Computed values

* monoclinic magnesium cadmium telluride (MgCdTe₂) (#8): r2SCAN+rVV10 atomic volume 34.0 Å^3/atom
* trigonal ThSiBr (#164): r2SCAN+rVV10 atomic volume 26.6 Å^3/atom
* rhombohedral Al₂Ga₂PSb₃ (#160): r2SCAN+SOC atomic volume 27.0 Å^3/atom
* orthorhombic CdCaSrAsSb (#36): DFT (PBEsol) atomic volume 28.4 Å^3/atom
* rhombohedral molybdenum oxide (Mo₂O₃) (#167), +0.5% [112̄0] uniaxial strain: r2SCAN+SOC atomic volume 10.5 Å^3/atom
* TaNb (Fd-3m): DFT (PBEsol) atomic volume 17.6 Å^3/atom
* monoclinic Cu₂RbFrPo₂ (#8): r2SCAN+rVV10 atomic volume 35.7 Å^3/atom
* tetragonal LuB₂C₂ (#127): DFT (r2SCAN) atomic volume 9.7 Å^3/atom [observed: volume 9.76 Å³/atom (diffraction)]
* rhombohedral barium gallium antimonide (BaGa₂Sb₂) (#166): r2SCAN+rVV10 atomic volume 30.7 Å^3/atom [observed: BaGa2Sb2 (Pnma): volume 29.04 Å³/atom (293 K, diffraction)]
* orthorhombic intermetallic V₅Ir (#65): DFT (r2SCAN) atomic volume 13.2 Å^3/atom
* orthorhombic intermetallic Ba₂CuSn₃ (#69): DFT (r2SCAN) atomic volume 32.8 Å^3/atom
* rhombohedral strontium bismuth oxide (SrBiO₃) (#146): DFT (r2SCAN) atomic volume 16.4 Å^3/atom [observed: SrBiO3 (P21/c): volume 15.38 Å³/atom (diffraction)]
* cubic beryllium zinc telluride (BeZn₃Te₄) (#215): r2SCAN+D3(BJ)-ATM atomic volume 26.6 Å^3/atom
* monoclinic intermetallic Pt₂NiAgCo₈ (#10), +2% [010] uniaxial strain: EAM (force field) atomic volume 12.2 Å^3/atom
* hexagonal titanium gold thallium carbide (Ti₄Au₃TlC₂) (#187): r2SCAN+rVV10 atomic volume 15.1 Å^3/atom
* SnGe3S2Se2 (R3m), at 3 GPa: HSE12s atomic volume 21.6 Å^3/atom
* rhombohedral Sc₂AsPO₆ (#160): hybrid DFT (HSE06) atomic volume 14.5 Å^3/atom
* Ga4AlN2As3 (R3m): SevenNet-l3i5 (machine-learned potential) atomic volume 18.2 Å^3/atom
* orthorhombic AlGa₃SbAs₃ (#25): hybrid DFT (HSE06) atomic volume 24.3 Å^3/atom
* monoclinic intermetallic CaCuZn₁₁ (#12): DFT (r2SCAN) atomic volume 15.1 Å^3/atom
* orthorhombic intermetallic NbWRuCu₅ (#25): MACE-MPA-0 (machine-learned potential) atomic volume 13.7 Å^3/atom
* Pb2SiGe3 (Cm), at 2 GPa: DFT (LDA) atomic volume 25.1 Å^3/atom
* hexagonal TcClF₃ (#176): r2SCAN+rVV10 atomic volume 16.9 Å^3/atom
* orthorhombic Zn₂NCl (#33): DFT (r2SCAN) atomic volume 16.9 Å^3/atom
* cubic barium titanium niobium oxide (Ba₂TiNbO₆) (#225): r2SCAN+U atomic volume 13.3 Å^3/atom
* monoclinic potassium yttrium tin selenide (KYSnSe₄) (#4): r2SCAN+rVV10 atomic volume 29.7 Å^3/atom
* monoclinic cesium lead copper fluoride (Cs₃Pb₂CuF₉) (#12): r2SCAN+U atomic volume 19.6 Å^3/atom
* IrSnTe4 (P2/m): rVV10 atomic volume 28.9 Å^3/atom
* Cu3RuO4 (P-1): r2SCANh atomic volume 11.8 Å^3/atom
* monoclinic Ba₆Ge₂F (#14): DFT (r2SCAN) atomic volume 39.3 Å^3/atom
* orthorhombic potassium tin fluoride (K₂SnF₄) (#43): DFT (r2SCAN) atomic volume 20.4 Å^3/atom
* tetragonal Zn₂Ba₂SbAsF₂ (#99): DFT (r2SCAN) atomic volume 22.8 Å^3/atom